## ordered Cd₀.₂₅Zn₀.₇₅Te₀.₅Se₀.₅ (Pmm2)
MACE-MPA-0 (machine-learned potential) results
B0: 47 GPa

## Ba₃P₁₄ (P2₁/c)
r2SCAN results
ΔEf: -0.63 eV per atom

## Rh₄Mg₈B (Fd-3m)
r2SCAN results
elastic tensor component C11: 125 GPa
elastic tensor component C12: 61.2 GPa
elastic tensor component C44: 29.8 GPa

## ZnRh₆Sc₅ (Immm)
r2SCAN results
interband imaginary permittivity ε″ at 0.5 eV: 74
interband imaginary permittivity ε″ at 0.75 eV: 53
interband imaginary permittivity ε″ at 1 eV: 49
interband imaginary permittivity ε″ at 1.25 eV: 35
interband imaginary permittivity ε″ at 1.5 eV: 22
interband imaginary permittivity ε″ at 2 eV: 12

## ZnFeCa₂N (P4/mmm)
r2SCAN results
3d-projected local density of states at the Fermi level per eV per calcium atom: 0.45
3d-projected local density of states at the Fermi level per eV per iron atom: 0.33
3d-projected local density of states at the Fermi level per eV per zinc atom: 0.004
2p-projected local density of states at the Fermi level per eV per nitrogen atom: 0.072

## LaOBr(001) covered by Pb(111)
r²SCAN+rVV10 results
remark: this method failed a lab check: a work of adhesion's change between two substrates
interface separation energy: 0.25 J/m^2
work of adhesion (lesser of the work of separation and twice the metal surface energy): 0.25 J/m^2
equilibrium contact angle: 118 deg

## Fe₅O₇ (Cm)
r²SCAN+U results
μ0M: 0.40 T

## PuSb (Fm-3m), (001) surface, 15.4 Å film
WC results
magnetic moment: 2.52 Bohr magnetons per atom

## BeCu₃Te₄ (I-42m)
r²SCAN+rVV10 results
volume: 23.9 Å³/atom

## NiCoHfSi₃ (R3m), at 8 GPa
PET-OMat-S (machine-learned potential) results
minimum optical phonon frequency ω_min at the Γ point (imaginary modes negative): 115.0 cm^-1

## CuS2 (Pa-3)
the RPA on the bulk modulus (on r²SCAN's orbitals) results
bulk modulus in the random-phase approximation: 85 GPa
experiment: bulk modulus 99 GPa (powder, synchrotron X-ray diffraction in a diamond anvil cell to 29.6 GPa)

## Sn₂Sc₅Sb (I4/mcm)
r2SCAN results
3d-projected local density of states at the Fermi level per eV per scandium atom: 1.07
5s-projected local density of states at the Fermi level per eV per tin atom: 0.008
5p-projected local density of states at the Fermi level per eV per tin atom: 0.21
5s-projected local density of states at the Fermi level per eV per antimony atom: 0.005
5p-projected local density of states at the Fermi level per eV per antimony atom: 0.049

## AgBSe₂ (Cm)
r²SCAN+rVV10 results
Bader volume averaged over Ag sites: 23.3 Å^3
Bader volume averaged over B sites: 7.5 Å^3
Bader volume averaged over Se sites: 31.3 Å^3

## SrTeSe₂ (Pm)
HSE06 with spin–orbit coupling results
intrinsic carrier concentration at 600 K: 1.2e+16 cm⁻³
intrinsic carrier concentration at 900 K: 3.9e+17 cm⁻³

## MoLaO₃ (Pnma)
r²SCAN+U+rVV10 results
magnetic moment: 0.00 Bohr magnetons per atom

## Rb2PbCr2O8 (R-3m), (11-20) surface, ending in 2 O over Rb2PbCr2O4
r2SCAN results
energy of filled surface states above the top of the valence band: 0.30 eV
tensile surface stress τ averaged over in-plane directions: -0.1 N/m

## Ca₂SiSe₄ (Pnma), Si vacancy defect
r²SCAN+rVV10 with HSE06 band edges results
remark: further charges may be stable
(−4/−3) defect level above the top of the valence band: 2.97 eV
(−4/−3) defect level below the bottom of the conduction band: 0.48 eV

## Sn₂RbBr₅ (1 0 1) (I4/mcm), terminated by half a layer of Br, with Br and Sn beneath
r²SCAN+rVV10 results
tensile surface stress τ averaged over in-plane directions: 0.1 N/m

## Sr2LaIr9 (R-3m)
r2SCAN results
Drude plasma frequency: 3.01 eV
vF,rms: 2.89 ×10⁵ m/s
resistivity–mean free path product (ρλ): 17.0 ×10⁻¹⁶ Ω m²
lowest plasma frequency ωp: 2.64 eV
maximum Drude plasma frequency: 3.17 eV
resistivity–mean free path product along the best axis: 15.3 ×10⁻¹⁶ Ω m²

## TiS₂O₈ (R3)
r2SCAN results
effective mass of electrons: 21.00 m0

## SrYNi2Ge4 (Amm2)
r2SCAN results
average Sr Bader charge: 1.34 e
average Y Bader charge: 1.72 e
average Ni Bader charge: -0.51 e
average Ge Bader charge: -0.51 e

## ScLiFr₂Br₂Cl₄ (I4/mmm)
PBE0 results
computed VBM–CBM gap: 5.65 eV

## PtAu2 (P-3m1)
r2SCAN results
unscreened Drude plasma frequency ħω_p: 7.09 eV
lowest bare plasma energy over all polarisations: 6.74 eV
localised surface plasmon Q factor (−ε1/ε2) for 633 nm light: 0.70
solar absorptance αs (opaque): 29 %
light transmittance τv of a 10 nm layer: 28 %
width of the energy range where the principal components of Re ε differ in sign: 0.00 eV

## GaCaO₂Cl (C2/m)
DD-r²SCANH with spin-orbit coupling results
computed VBM–CBM gap: 7.23 eV

## K2LaPaTe4 (P2/m)
r²SCAN+rVV10 results
product of resistivity and electron mean free path along the least favourable axis: 760 ×10⁻¹⁶ Ω m²

## VCuO₃F (P-1)
r²SCAN and HSE06 results
wavenumber of the most intense infrared band: 485 cm^-1
intensity of the strongest IR band: 1282 km/mol
infrared intensity sum: 7779 km/mol
highest polar longitudinal optical phonon frequency: 1047 cm^-1

## Cu₁₁NiCa (C2/m)
r2SCAN results
G-modulus: 48.4 GPa
Young's modulus E: 129 GPa
Poisson ratio (ν): 0.33
calculated density: 7.93 g cm⁻³
bulk modulus under hydrostatic loading: 128 GPa
universal anisotropy index (5G_V/GR + KV/KR − 6): 0.55

## defect chalcopyrite CdAl2S4 (I-4)
HSE06 results
computed smallest direct gap: 4.00 eV
experiment: band gap 4.2 eV (tetragonal, approximate)

## Co₂YB₂ (I4/mmm), neutral Co vacancy defect, Co-rich
r2SCAN results
formation energy E_f: 3.28 eV

## ordered BeZnSe₁.₅S₀.₅ (Cm)
r2SCAN results
volume: 19.0 Å³/atom

## SnPd₅ (Cmme)
r2SCAN results
elastic tensor component C11: 248 GPa
elastic tensor component C12: 154 GPa
elastic tensor component C13: 122 GPa
elastic tensor component C22: 209 GPa
elastic tensor component C23: 164 GPa
elastic tensor component C33: 226 GPa

## NiAsF (P21)
r2SCAN results
volume: 14.4 Å³/atom